First-principles data

| Crystal | Space group | System | Method | Result | measured |
|---|---|---|---|---|---|
| NaLiGa2Te4 | C2 | - | r2SCAN+rVV10 | density 4.46 g/cm3; formation energy with respect to competing phases 26 meV atom⁻¹; energy of cohesion 3.04 eV atom⁻¹ | - |
| Ru2CoNiSi8 | C2/m | - | MACE-MPA-0 (machine-learned potential) | incompressibility 175 GPa | - |
| KCrS | P4/nmm | - | r2SCAN | calculated band-gap energy 0.00 eV | - |
| Cs2Co2O5 | R-3m | double counting: fixed, kelvin: 600 | PBEsol+DMFT at 600 K with no U on the anions and a fixed double counting, paramagnetic | DMFT bandgap Eg in the PM phase 0.0 eV; effective mass enhancement from dynamical mean-field theory 1.8; DMFT electronic specific heat coefficient per formula unit 54.8 mJ/(mol K²); largest screened local moment along one axis from paramagnetic DMFT 1.0 Bohr magnetons; maximum DMFT instantaneous local moment √⟨m_z²⟩ 1.90 Bohr magnetons | - |
| MnIr2Al4 | I41/amd | - | r2SCAN | net magnetization 0.00 Bohr magnetons per atom | - |
| GeC (germanium carbide) | R-3m | +2.4% strain applied along the [0001] axis | PBEsol | transverse sound velocity vt of the polycrystalline aggregate 4.783 km/s; Debye temperature (elastic) 674.6 K | - |
| Cs3KFeSe3 | P31c | - | r2SCAN+rVV10 | net magnetization 0.00 Bohr magnetons per atom | - |
| Ge3Si | P-4m2 | +3% (001) biaxial strain | MACE-MPA-0 (machine-learned potential) | E_strain 14.23 meV atom⁻¹; mean in-plane stress (negative in compression) 3.217 GPa | - |
| cubic zinc telluride | - | - | PBE | electron band mass 0.09 mₑ | electron mass = 0.12 m_e (average weighted mass) |
| Cu8Zn9NiS18 | P31m | - | r2SCAN | E_form -0.60 eV atom⁻¹ | - |
| Li2MgTl | Fm-3m | - | PBEsol | volume 18.5 Å³/atom | volume = 19.68 Å³/atom (diffraction) |
| VPdIn | P6_3/mmc | - | PBE | density 8.76 g/cm3; formation energy with respect to competing phases 193 meV atom⁻¹; energy of cohesion 3.94 eV atom⁻¹; DOS at EF 0.97 per eV per atom | - |
| Rh6Sn5B2 | P-62m | - | r2SCAN | E_form -0.47 eV atom⁻¹ | - |
| SiO2-STF at T = 330 K and P = 1.5 bar | - | pure SF6 | PBE-D4 | isosteric heat qst 45.9 kJ mol⁻¹; barrier to diffusion through the crystal 3.46 RT | - |
| V2AlC | P63/mmc | on the lattice of Ti2AlC | PBEsol | electron-phonon resistivity at 300 K 29.1 uOhm cm | unstrained V2AlC (P63/mmc): resistivity = 26 μΩ cm (295 K) |
| MnZn2As2 | P-3m1 | - | r2SCAN | density 5.99 g/cm3; energy of cohesion 2.63 eV atom⁻¹; DOS at EF 0.02 per eV per atom | - |